Simulation summary

- orthorhombic HIrS2 (Pmn21): LDA hole mass (harmonic mean over directions) 0.237 m_e
- KPuSn2Br8 (P2/m): r2SCAN+rVV10 electron mass (at 2° from [101]) 4.3 m_e, electron mass (at 4° from [10−1]) 28 m_e
- monoclinic C2O2Cl4 (P21/c): r2SCAN+rVV10 electron density of states mass 12 m_e, effective density of conduction states at 300 K 9.8e+20 per cm³, distance to the next conduction band 0.00 eV, hole mass 6.3 m_e, hole density of states mass 6.8 m_e, effective density of valence states at 300 K 4.4e+20 per cm³
- tetragonal Hf-Co-Al compound HfCo2Al5 (I4/mmm): r²SCAN net magnetic moment 0.05 μB/atom
- orthorhombic Zn-In-Ga compound ZnIn14Ga (Cmmm): r²SCAN states at the Fermi level per eV per atom of its element (Zn 3d) 0.007, states at the Fermi level per eV per atom of its element (In 5s) 0.14, states at the Fermi level per eV per atom of its element (In 5p) 0.31, states at the Fermi level per eV per atom of its element (Ga 4s) 0.14, states at the Fermi level per eV per atom of its element (Ga 4p) 0.34
- tetragonal K2TeCl4Br2 (I4/mmm): HSE06 calculated band gap 2.91 eV
- rhombohedral Sc-Co-Ru compound Sc2CoRu3 (R-3m): r²SCAN bulk modulus 183 GPa
- monoclinic Ag2Sc2PaS6 (silver scandium protactinium sulfide) (C2/m): r²SCAN formation energy -1.53 eV/atom
- tetragonal RbSr2Nb3O10 (rubidium strontium niobium oxide) (P4/mbm): r²SCAN volume 14.6 Å³/atom; vs experiment: RbSr2Nb3O10 (P4/mmm): volume = 14.48 Å³/atom (diffraction)
- AuBiS2 (R-3m): HSE06 calculated smallest direct gap 2.319 eV
- tetragonal Rb2TeI6, neutral I vacancy defect (Vac_I) (5-fold site), supercell size: 36 atoms: PBEsol net spin moment of the cell 1 μB, largest spin moment on one atom 0.354 μB
- orthorhombic Ni-Rh-Ga compound NiRh6Ga5 (Immm): r²SCAN states at the Fermi level per eV per atom of its element (Ni 3d) 0.80, states at the Fermi level per eV per atom of its element (Rh 4d) 0.30, states at the Fermi level per eV per atom of its element (Ga 4s) 0.009, states at the Fermi level per eV per atom of its element (Ga 4p) 0.065
- amorphous Hf-Zr-Lu-O (cation ratio Hf:Zr:Lu = 79:11:10): r2SCAN+rVV10 (remark: a learned potential made the glass) Cahill-Pohl minimum thermal conductivity at 300 K 0.92 W/(m K), Cahill-Pohl minimum thermal conductivity at high temperature 1.0 W/(m K), longitudinal speed of sound 4.85 km/s, transverse speed of sound 2.49 km/s
- tetragonal CaPdBN(001) surface (P4/nmm), CaN termination above B: r²SCAN tensile surface stress averaged over directions 1.8 N/m
- orthorhombic Lu-Pd-Ag compound LuPd2Ag2 (Cmmm): the RPA on formation and cohesion (on r2SCAN's orbitals) formation energy by the RPA -0.60 eV per atom, cohesive energy by the RPA 3.94 eV per atom
- Heusler YPd2Sb: r²SCAN density of states within about 0.2 eV of the Fermi level 0.260 states/eV per atom, mean Fermi velocity 5.921 10⁵ m/s, elastic constant C11 107.6 GPa, elastic constant C12 119.7 GPa, elastic constant C44 37.26 GPa